{"compound": "IrMn4Ta", "space_group": "F-43m", "method": "DFT (r2SCAN)", "small-sphere absorption in water over the 400–700 nm range [μm²/μm³]": 10, "small-sphere absorption in water over the 700–1350 nm range [μm²/μm³]": 2.7}
{"compound": "MoPd", "space_group": "Pmma", "method": "DFT (r2SCAN)", "G-modulus [GPa]": 101, "E [GPa]": 266, "Poisson's ratio (μ)": 0.32, "calculated density [g cm⁻³]": 11.2, "bulk modulus of elasticity [GPa]": 247, "universal elastic anisotropy index": 0.61}
{"compound": "RbNaInF5", "space_group": "C2/c", "method": "r²SCAN + spin-orbit coupling", "spin-splitting energy ΔE (VB) [meV]": 0.00, "linear-in-k valence-band spin-splitting parameter [eV Å]": 0.00, "energy separation of the spin-split conduction bands [meV]": 0.00, "conduction band spin splitting parameter αc [eV Å]": 0.00}
{"compound": "Cs2AgHgF6", "space_group": "I4/mmm", "method": "DFT (r2SCAN)", "energy above the convex hull [meV/atom]": 4, "cohesive energy Ec [eV per atom]": 3.14, "calculated density [g cm⁻³]": 6.04, "formation energy E_f calculated with spin–orbit coupling (SOC) [eV per atom]": -2.137}
{"compound": "NpPS4", "space_group": "I41/acd", "method": "DFT (r2SCAN)", "G-modulus [GPa]": 20.0, "E [GPa]": 51.2, "Poisson's ratio (μ)": 0.28, "calculated density [g cm⁻³]": 4.53, "bulk modulus of elasticity [GPa]": 38.4, "universal elastic anisotropy index": 0.34}
{"compound": "C5H8ClN5O6", "space_group": "P-1", "method": "r²SCAN+rVV10", "mean atomic volume [Å³/atom]": 9.0}
{"compound": "Al2CO", "space_group": "R-3m", "method": "HSE06 + spin-orbit coupling", "Seebeck coefficient S of the undoped material at 900 K [uV/K]": -494}
{"compound": "Cmcm CrB (010) on top of R3m InGaZnO4 (11-20)", "method": "r²SCAN+rVV10 with HSE06 band edges", "remark": "this method failed a lab check: a barrier's change between two metals on one substrate", "n-type Schottky barrier height [eV]": 0.07, "p-type Schottky barrier height [eV]": 2.92}
{"compound": "CuPt8Fe2", "space_group": "C2/m", "method": "DFT (r2SCAN)", "free-carrier plasma frequency [eV]": 3.54, "√⟨v_F²⟩ [×10⁵ m/s]": 3.20, "electrical resistivity times electron MFP [×10⁻¹⁶ Ω m²]": 15.3, "lowest free-carrier plasma energy [eV]": 3.29, "max. plasma freq. [eV]": 3.70, "product of resistivity and electron mean free path along the most favourable axis [×10⁻¹⁶ Ω m²]": 13.8}
{"compound": "Sn2AlTi5", "space_group": "I4/mcm", "method": "DFT (r2SCAN)", "calculated band gap Eg [eV]": 0.00}
{"compound": "Co6Zn3Si2Ge", "space_group": "Cmmm", "system": "+2% biaxial strain in the (001) plane", "method": "SevenNet-0 (machine-learned potential)", "lowest optical phonon frequency at Γ (imaginary shown as negative) [cm-1]": 63.95}
{"compound": "Ag2V2O7", "space_group": "C2/m", "method": "r²SCAN shifted to the HSE06 gap", "refractive index along the b axis at 589 nm": 4.22, "589 nm refractive index along an indicatrix axis inclined at 25° to a": 2.31, "refractive index (589 nm, 45° from c)": 4.67}
{"compound": "CaSrNCl", "space_group": "R-3m", "method": "DFT (r2SCAN)", "remark": "doubtful", "direction-averaged hole mass mh (harmonic mean) [mₑ]": 2.723}
{"compound": "Mo3Fe2O8", "space_group": "Cmc21", "method": "r²SCAN+U", "net magnetic moment μ [μB/atom]": 0.00}
{"compound": "OsCa2K2O6", "space_group": "C2/m", "method": "DFT (r2SCAN)", "first-neighbor distance r(Os–O) [Å]": 1.93, "first-neighbor distance r(Ca–O) [Å]": 2.30, "first-neighbor distance r(K–O) [Å]": 2.66}
{"compound": "Fe2VGe", "space_group": "I4/mmm", "method": "PET-OMat-S (machine-learned potential)", "ΔHf [eV per atom]": -0.25}
{"compound": "CeAu4Zn2", "space_group": "I4/mmm", "system": "(100) surface, 6.9 Å film", "method": "rVV10", "work function Φ [eV]": 4.70}
{"compound": "AlYLaAg", "space_group": "F-43m", "system": "using the MgLaYAl cell parameters", "method": "hybrid DFT (HSE06)", "DOS within ~0.2 eV of EF [states/eV per atom]": 0.653, "Fermi-surface average of vF [10⁵ m/s]": 2.933}
{"compound": "LiRh", "space_group": "P-6m2", "system": "(10-11) surface, ending in Li over Rh", "method": "DFT (r2SCAN)", "work function Φ [eV]": 3.70}
{"compound": "CrScS3", "space_group": "R-3", "system": "at T = 300 K", "method": "DFT (r2SCAN)", "frequency below which phonons contribute 50% of κL in 100 nm grains [cm-1]": 97, "frequency below which phonons contribute 90% of κL in 100 nm grains [cm-1]": 223}
{"compound": "CrP4", "space_group": "Cc", "method": "DFT (r2SCAN)", "remark": "metallic, and in good metals electrons carry most of the heat", "bulk-to-shear modulus ratio": 1.08, "compressional wave velocity [km s⁻¹]": 7.60, "transverse speed of sound [km s⁻¹]": 4.89, "vm [km s⁻¹]": 5.37, "Debye temperature (ΘD) [K]": 639, "amorphous limit of the lattice thermal conductivity [W m-1 K-1]": 1.5}
{"compound": "LaSrO4", "space_group": "Cm", "system": "under biaxial strain of +0.75% in the (100) plane", "method": "WC", "calculated band gap Eg [eV]": 0.00}
{"compound": "Co2LaB2", "space_group": "I4/mmm", "method": "DFT (r2SCAN)", "resistivity ρ at 300 K [uOhm cm]": 23.0, "lab value": "resistivity = 70 μΩ cm (polycrystal, 300 K, DC four-probe)"}
{"compound": "CaLa2GeN", "space_group": "P4/mmm", "method": "DFT (r2SCAN)", "CIE 1976 lightness": 69, "colour parameter a*": 1, "colour coordinate b*": -4, "chroma C*": 4}
{"compound": "Sn3Ba4O10", "space_group": "I4/mmm", "system": "Sn on the Ba site, Wyckoff 4e, fractional coordinates (0, 0, 0.3), defect formation energy minimized over allowed chemical potentials", "method": "r²SCAN with HSE06 band edges", "remark": "further charges may be stable", "charge-state +2 formation energy (EF at the VB maximum) [eV]": -2.37, "charge-state 0 formation energy (EF at the VB maximum) [eV]": 1.73}
{"compound": "ZrIrSb", "space_group": "F-43m", "method": "DFT (r2SCAN)", "remark": "signs depend on the cell's orientation", "linear electrooptic coefficient r41 (electronic only) [pm/V]": 0.99}
{"compound": "In4GaSn", "space_group": "C2/m", "method": "DFT (r2SCAN)", "shortest Ga–Ga distance [Å]": 2.53, "first-neighbor distance r(In–Ga) [Å]": 2.80, "first-neighbor distance r(In–Sn) [Å]": 2.97}
{"compound": "AgRhTi4", "system": "(110) slab, around 8 Å in thickness", "method": "hybrid DFT (HSE06)", "remark": "doubtful: the cells may be in different spin or electronic states, so their differences needn't come from the stated change", "DOS within ~0.2 eV of EF [states/eV per atom]": 0.651}
{"compound": "FeMn3Ti4", "space_group": "I4/mmm", "system": "[001] axis strained uniaxially by -1.6%", "method": "SevenNet-0 (machine-learned potential)", "energy relative to the unstrained structure [meV/atom]": 2.867, "uniaxial stress σ (positive in tension) [GPa]": -4.225}
{"compound": "Pb (110)/single-layer MoSi2N4 junction", "method": "r²SCAN+rVV10", "work of separation without relaxation [J/m²]": 0.291, "interfacial separation d_int [Å]": 3.34, "work function Φ of the contact [eV]": 3.73, "vacuum level (VL) shift due to the added sheet [eV]": -0.147}
{"compound": "MgCu2SiSeS3", "space_group": "Cm", "system": "substitutional P on the Si site", "method": "r²SCAN with HSE06 band edges", "(−2/−3) defect level above the top of the valence band [eV]": 2.65, "(−2/−3) defect level below the bottom of the conduction band [eV]": 0.04}
{"compound": "Ga2ZnV", "system": "(100) slab, thickness ≈ 9 Å, Ti substituted for the outermost V", "method": "PBEsol+DMFT", "largest lasting magnetic moment of any d shell in the paramagnetic regime [μ_B]": 0.925, "max. d-shell μ_inst [μ_B]": 2.144, "mass enhancement m*/m": 1.520}